Calculated properties

Calculations on Sc₂ZrAs₂SeS (space group Pmmm) (m/n superlattice, m = 1, n = 1) with DFT (PBEsol) yield a density ρ of 4.916 g cm⁻³, a mean nearest-neighbor separation of 2.630 Å, a lattice parameter along the a axis of 5.256 Å, a lattice constant b of 5.280 Å, a c-axis lattice parameter of 5.380 Å and a mean nearest-neighbour (NN) distance of sulfur for a coordination number of 4 of 2.634 Å.
With DFT (PBEsol), we obtain for Mg₁₂ZrAl₁₆ (space group I4̄3m) a computed bandgap of 0.0 eV.
With the Bethe-Salpeter equation (on r²SCAN's bands), we obtain for tetragonal BaO₂ (gap: G0W0) a Bethe-Salpeter binding energy Eb of the first singlet exciton of 0.604 eV, a splitting between the lowest singlet and the first non-dark singlet of 105 meV and an exciton singlet–triplet splitting of 998.6 meV.
With DFT (r2SCAN), we obtain for TlLaTe2 (space group R-3m) a magnetic moment per atom of 0.0 μ_B/atom.
Calculations on Li₂PtBi (space group F4̄3m) (compare: mixture) with RPBE yield a RPBE band gap of 0.00 eV.
Calculations on ZnV2TeO8 (space group P-4) with DFT (r2SCAN) yield a formation energy from the elements of -2.0 eV per atom.
With DFT (r2SCAN), we obtain for La₂Hg₃Zn (space group P6/mmm) a density ρ of 10.15 g cm⁻³, a decomposition energy ΔEd (compound minus competing phases) of -2 meV per atom, an E_coh of 2.33 eV per atom and a Fermi-level density of states of 0.76 per eV per atom.
Calculations on ThNCl (space group P4/nmm) (temperature: 300) with DFT (PBEsol) yield a lattice thermal conductivity along the most conductive direction at 300 K from the Boltzmann transport equation with PBEsol of 10.79 W/mK, a lowest directional κL at 300 K from the PBEsol phonon Boltzmann transport equation of 1.99 W/mK, a ratio of κph in the most conductive direction to that in the least conductive (300 K, Boltzmann equation, PBEsol) of 5.43, a PBEsol-BTE mean phonon thermal conductivity at 300 K neglecting phonon-isotope scattering of 7.92 W/mK, a mean frequency-normalised phonon broadening at 300 K from Boltzmann transport with the PBEsol functional of 1.7 % and a coherence fraction κC/κL at 300 K (PBEsol, BTE) of 2 %.
Calculations on Li2Be(CO3)2 (space group P1) with hybrid DFT (HSE06) yield a computed direct gap Eg^dir of 6.77 eV.
With DFT (PBEsol), we obtain for Cs₂SiF₆ (space group Fm3̄m) a density ρ of 3.940 g cm⁻³, a mean nearest-neighbor separation of 2.034 Å, a lattice parameter along the a axis of 8.826 Å and a mean distance between the cesium site and the 12 closest atoms of 3.159 Å. In the lab, it shows a = 8.89 Å (K2PtCl6 type (J1_1)).
With r²SCAN+rVV10, we obtain for CH (space group P3̄m1) a magnetic moment per atom of 0.0 μ_B/atom.
Calculations on the TiW₃Al₂C₂(112̄0) surface (space group P3m1) (4.5 Å thick layer) with DFT (PBEsol) yield a mean nearest-neighbor separation of 2.195 Å, a height difference between the highest and lowest nuclei in the film of 3.264 Å and a shortest interatomic contact of 1.984 Å.
Calculations on LaAgBiSb (space group P4/nmm) with DFT (r2SCAN) yield a shear modulus G of 25 GPa and an elastic modulus of 66 GPa.
With DFT (r2SCAN), we obtain for K₂CuNiF₆ (space group I4/mmm) a cell volume per atom of 13 A^3/atom.
Calculations on PuZn₂Al₂ (space group I4/mmm) with DFT (PBE) yield a density ρ of 7.51 g cm⁻³, a decomposition energy ΔEd (compound minus competing phases) of 24 meV per atom, an E_coh of 2.72 eV per atom and a Fermi-level density of states of 1.66 per eV per atom.
With DFT (PBEsol), we obtain for PtCuAl₃ (space group P3m1) (in the NiCuAl₃ lattice) a mean nearest-neighbor separation of 2.401 Å and a mean distance between the platinum site and the 11 closest atoms of 2.571 Å.
Calculations on bcc Na (under biaxial strain of +0.5% in the (110) plane) with rVV10 yield a density of states within about 0.2 eV of the Fermi energy of 0.443 states/eV per atom, an average electron speed at the Fermi level of 10.90 10⁵ m/s, a polarization-averaged intraband plasma energy of 6.154 eV and a directionally averaged resistivity–mean free path product of 13.64 10⁻¹⁶ Ω m². In experiments on unstrained Na (Im-3m), the plasma energy is 5.7 eV (Drude fit to optical data).
Calculations on RuPS (space group P21/c) with DFT (r2SCAN) yield a density ρ of 6.04 g cm⁻³, a decomposition energy ΔEd (compound minus competing phases) of 92 meV per atom and an E_coh of 4.90 eV per atom. Experiment gives it a density of 6.04 g/cm³ (arsenopyrite type, 298 K, X-ray density).
With DFT (PBE), we obtain for Li₈Cu₃Sb₄ (space group P4̄3m) a formation energy from the elements of -0.4 eV per atom.
Calculations on NaNb₂S₄ (space group P2/m) with DFT-LDA yield a formation energy from the elements of -1.2 eV per atom.
With r²SCAN, static, by perturbation theory, we obtain for KTiO(BO₃) (space group P3) a static Kurtz–Perry coefficient dKP of 12.13 pm/V and a zero-frequency NLO coefficient d for co-polarized fields, maximized over direction of 21.74 pm/V.
Calculations on InAl2P2As (space group I-4m2) with SCAN yield a formation energy from the elements of -0.6 eV per atom.
Calculations on a two-dimensional crystal of 3R-WS₂ (4-layer) with r²SCAN+rVV10 yield an orientationally averaged effective hole mass (harmonic average) of 0.618 m_0.
With DFT-LDA, we obtain for D03 Ta₃W (space group Fm3̄m) a cell volume per atom of 17 A^3/atom.
Calculations on V₃Co (space group Pm3̄n) (in the V₃Ir lattice) with DFT (r2SCAN) yield a density of states within about 0.2 eV of the Fermi energy of 0.746 states/eV per atom, a spin polarization P close to the Fermi level of 21.77 % and a maximum atom-resolved spin moment of 0.697 Bohr magnetons.
Calculations on Cs₃Au₃SbAs (space group R3m) with r²SCAN+rVV10 yield a magnetic moment per atom of 0.0 μ_B/atom.
Calculations on GaAlN₂ (space group R3̄m) (under biaxial strain of +1% in the (112̄0) plane) with DFT (PBEsol) yield a longitudinal sound speed in the polycrystalline material of 8.890 km/s, a transverse wave speed cT in a polycrystalline solid of 5.394 km/s and a Debye characteristic temperature from elastic data of 852.9 K.
Calculations on Li₂ZnSi (space group P6₃/mmc) with DFT (PBE) yield a density ρ of 2.83 g cm⁻³, a decomposition energy ΔEd (compound minus competing phases) of -47 meV per atom, an E_coh of 2.51 eV per atom and a Fermi-level density of states of 0.10 per eV per atom.
With DFT (r2SCAN), we obtain for Sr₅Mg₆Hg₄P₁₀ (space group C2/m) a conduction-band density of states effective mass of 1.20 m_0, a lightest principal electron mass of 0.20 m_0, a maximum directional electron effective mass of 2.02 m_0, an energy separation to the next conduction band at the CBM of 0.08 eV, a hole density-of-states effective mass of 0.66 m_0 and a mh* along the lightest direction of 0.29 m_0.
With PET-OMAD-S (machine-learned potential), we obtain for InBNP (space group R3m) a B0 of 131 GPa.
Calculations on RbHSe·H₂O (space group Cmc2₁) with r²SCAN+rVV10 yield a magnetic moment per atom of 0.0 μ_B/atom.
With DFT (r2SCAN), we obtain for Np₂Co₂In (space group P4/mbm) a density ρ of 12.12 g cm⁻³, a decomposition energy ΔEd (compound minus competing phases) of 50 meV per atom, an E_coh of 4.24 eV per atom and a Fermi-level density of states of 1.00 per eV per atom.